{"formula": "CaRh3B2", "sg": "No. 191", "xc": "r²SCAN", "crystallographic density Dx [g cm⁻³]": 7.88, "energy relative to competing phases [meV atom⁻¹]": -9, "E_coh per atom [eV per atom]": 5.80, "density of states at the Fermi energy [per eV per atom]": 0.18}
{"formula": "ScAlAs2", "sg": "No. 115", "xc": "r²SCAN", "conduction-band effective mass [m0]": 0.48}
{"formula": "h-BN", "sg": "P63/mmc", "xc": "r²SCAN+rVV10", "E_f [eV per atom]": -1.41, "observed": "formation enthalpy = -250 kJ/mol, or -1.3 eV/atom (298 K, NIST-JANAF thermochemical tables)"}
{"formula": "RhBi3", "sg": "No. 62", "xc": "r²SCAN+D4", "charge-current spin polarization Pj (majority spin positive) [%]": 0.0, "root-mean-square Fermi speed ⟨v_F²⟩^(1/2) [10⁵ m/s]": 4.76, "smallest principal value of the plasma frequency tensor [eV]": 2.75, "ħω_p (max) [eV]": 4.14, "resistivity × mean free path (ρλ) [10⁻¹⁶ Ω m²]": 21.9, "resistivity–mean free path product along the most favorable axis [10⁻¹⁶ Ω m²]": 15.3}
{"formula": "MoCoGe", "sg": "No. 216", "xc": "r²SCAN", "calculated Eg [eV]": 0.00}
{"formula": "La2AgAu", "sg": "No. 225", "xc": "GGA-PBE", "calculated Eg [eV]": 0.00}
{"formula": "RbTl4Cl5", "sg": "No. 4", "xc": "r²SCAN+rVV10", "V/N [A^3/atom]": 31.2}
{"formula": "ThZn2C2", "sg": "No. 164", "xc": "r²SCAN", "net spin moment [μB per atom]": 0.00}
{"formula": "Li3MnNH2", "sg": "P4/nmm", "xc": "r²SCAN+rVV10", "E_f [eV per atom]": -0.45}
{"formula": "Rh5Pt2Al6", "sg": "R-3m", "xc": "r²SCAN", "net spin moment [μB per atom]": 0.00}
{"formula": "Mg3PoS2", "sg": "No. 36", "xc": "DD-RSH-CAM with spin-orbit coupling", "calculated excess of the smallest direct bandgap over the fundamental bandgap at the DD-RSH-CAM level [eV]": 0.04}
{"formula": "AsF3", "sg": "No. 62", "xc": "r²SCAN+D4", "V/N [A^3/atom]": 15.8}
{"formula": "ZrSnS2Se2", "sg": "Pm", "case": "sheet, 1 layer", "xc": "PBE+D3(BJ)", "cleaving energy [J/m2]": 0.36}
{"formula": "LuPd2Sn", "sg": "No. 225", "xc": "r²SCAN", "crystallographic density Dx [g cm⁻³]": 11.36, "energy relative to competing phases [meV atom⁻¹]": -42, "E_coh per atom [eV per atom]": 4.84, "density of states at the Fermi energy [per eV per atom]": 0.40}
{"formula": "CaZnSe2(111) slab", "sg": "No. 115", "xc": "r²SCAN+rVV10", "VBM depth below vacuum [eV]": 3.99}
{"formula": "Sr2ScTaO6", "sg": "No. 14", "xc": "QSGW with the vertex", "bandgap Eg (QSGW + vertex) [eV]": 6.63, "minimum direct band gap from QSGW with vertex corrections [eV]": 6.67}
{"formula": "ordered Hf0.7Ti0.3O2", "sg": "No. 2", "xc": "HSE06", "net spin moment [μB per atom]": 0.00}
{"formula": "LaLiGe", "sg": "No. 186", "xc": "PET-OMAD-S (machine-learned potential)", "lowest optical phonon frequency at Γ (imaginary shown as negative) [1/cm]": 73.38}
{"formula": "Ca2YF7", "sg": "No. 71", "xc": "r²SCAN", "V/N [A^3/atom]": 12.4}
{"formula": "AlN: AlN with 1 Sc and 2 H added, and 1 Al removed, in charge state +2, structure 0d644b", "xc": "r²SCAN", "ΔE vs. initial structure [eV]": -0.37}
{"formula": "CaZn2P2", "sg": "No. 164", "case": "-3% strain applied along the [0001] axis", "xc": "GGA-PBEsol", "conduction-band effective mass [m0]": 0.32}
{"formula": "ThNF", "sg": "No. 129", "xc": "HSE06", "calculated smallest direct band-gap energy Eg,dir [eV]": 4.09, "crystallographic density Dx [g cm⁻³]": 9.19, "energy relative to competing phases [meV atom⁻¹]": -129, "observed": "ThNF (R-3m): band gap = 3.0 eV (approximate experimental value)"}
{"formula": "ordered K0.5Li0.5BiO3", "sg": "No. 146", "xc": "HSE06+D3", "calculated Eg [eV]": 3.23}
{"formula": "HfVNbN3", "sg": "No. 107", "xc": "PET-MAD-S 1.6 (machine-learned potential)", "GH [GPa]": 118.6, "VRH Young's modulus [GPa]": 307.7, "c11 [GPa]": 440.4, "c12 [GPa]": 248.8, "c13 [GPa]": 120.4, "c33 [GPa]": 434.6}